Calculated properties

Compound, Space group, Case, experiment, Method, Remark, Result
monoclinic K3Sr2PtO6, "C2/m, No. 12", -, -, hybrid DFT (HSE06), -, sizes of the largest moments within atomic spheres (Pt) 0.41 μB; sizes of the largest moments within atomic spheres (O) 0.11 μB
orthorhombic Zr5Pt, "Cmmm, No. 65", -, -, DFT (r2SCAN), -, states at the Fermi level per eV per atom of its element (Zr 4d) 0.85; states at the Fermi level per eV per atom of its element (Pt 5d) 0.18
orthorhombic MgAg2SnTe4, "Aem2, No. 39", -, -, PBEsol+D3(BJ), doubtful: it includes the strain energy of another functional's geometry, energy relative to the I-4 order 2.575 meV/atom
triclinic PbCd5Te2S4, "P1, No. 1", -, -, SOGGA, -, volume 28 Å³/atom
cubic Sr2RuAlO6, "Fm-3m, No. 225", +2% (001) biaxial strain, -, BLYP, not the ground state, density of states within about 0.2 eV of the Fermi level 0.297 states/eV per atom; spin polarisation near the Fermi level 9.82 %; largest spin moment on one atom 1.464 μB
orthorhombic Mg3Au2Ga2, "Cmmm, No. 65", -, -, DFT (r2SCAN), -, states at the Fermi level 0.30 per eV per atom
monoclinic lithium metaplumbate, "C2/c, No. 15", -, "a = 5.45, b = 9.26, c = 5.48 Å (on the paper's own axes)", DFT (r2SCAN), -, density 5.920 g/cm³; mean distance to the nearest neighbour 1.945 Å; lattice constant a 10.11 Å; lattice constant b 5.859 Å; β of the conventional cell 124.1 °; mean distance from the Pb site to its 3 nearest neighbours 2.099 Å
cotunnite-type calcium dihydride, -, electrons as charge carriers, -, HSE06 + SOC, -, Seebeck coefficient at 600 K (doping 1e+18 per cm³) -660 μV/K; Seebeck coefficient at 600 K (doping 1e+19 per cm³) -462 μV/K; Seebeck coefficient at 600 K (doping 1e+20 per cm³) -268 μV/K; Seebeck coefficient at 600 K (doping 1e+21 per cm³) -103 μV/K
orthorhombic TiRuGe(011) surface, "Ima2, No. 46", "terminated by 2 Ru, with 2 Ge and Ti beneath and, on the other side, Ge-terminated, with Ti2Ru2 beneath", -, DFT (r2SCAN), -, mean surface energy 2.36 J/m²; mean tensile surface stress averaged over directions 3.1 N/m
cubic ordered Mg0.75Cd0.25Te, "P-43m, No. 215", missing Te atom, -, r²SCAN+rVV10 with HSE06 band edges, -, transition level above valence band (+2/0) 1.29 eV; transition level below conduction band (+2/0) 1.46 eV; transition level above valence band (0/-1) 2.46 eV; transition level below conduction band (0/-1) 0.30 eV
orthorhombic K3PaTe4, "Cmmm, No. 65", -, -, r²SCAN+rVV10, -, nearest neighbours (Pa–Te) 2.93 Å; nearest neighbours (K–Te) 3.39 Å
monoclinic BiSbAlS4Cl, "Cm, No. 8", -, -, rVV10, -, lowest optical phonon at the zone centre (negative if imaginary) 47.71 cm⁻¹
orthorhombic LaZn3, "Cmcm, No. 63", -, -, DFT (r2SCAN), -, absorption of a small sphere in water (400 to 700 nm) 15 μm²/μm³; absorption of a small sphere in water (700 to 1350 nm) 4.5 μm²/μm³
n = 3 Ruddlesden-Popper Ca4Ti3O10, -, valence-band holes, -, r²SCAN + SOC, "The holes are so heavy that they may hop rather than move in bands, which the calculation assumes", Seebeck coefficient at 600 K (doping 1e+18 per cm³) 836 μV/K; Seebeck coefficient at 600 K (doping 1e+19 per cm³) 638 μV/K; Seebeck coefficient at 600 K (doping 1e+20 per cm³) 439 μV/K; Seebeck coefficient at 600 K (doping 1e+21 per cm³) 240 μV/K
NiW3(PO4)6, P1, -, -, r²SCAN+U and HSE06, signs depend on the cell's orientation, piezoelectric strain coefficient (d11) -0.3 pC/N; piezoelectric strain coefficient (d12) 0.6 pC/N; piezoelectric strain coefficient (d13) 0.2 pC/N; piezoelectric strain coefficient (d14) -3.1 pC/N; piezoelectric strain coefficient (d15) 1.2 pC/N; piezoelectric strain coefficient (d16) 1.2 pC/N
Cs2U2O7, C2/m, holes, -, r²SCAN + SOC, "The undoped crystal's own electrons and holes change the coefficient by 10 μV/K or more up to 10¹⁸ per cm³ at 900 K, and the second set's often at heavier doping and lower temperature too. Those values hang on the gap, and on giving electrons and holes the same relaxation time. r2SCAN usually makes a gap too narrow. HSE06 gives these bands a gap of 2.96 eV", Seebeck coefficient at 300 K (doping 1e+18 per cm³) 610 μV/K; Seebeck coefficient at 300 K (doping 1e+19 per cm³) 413 μV/K; Seebeck coefficient at 300 K (doping 1e+20 per cm³) 223 μV/K; Seebeck coefficient at 300 K (doping 1e+21 per cm³) 68 μV/K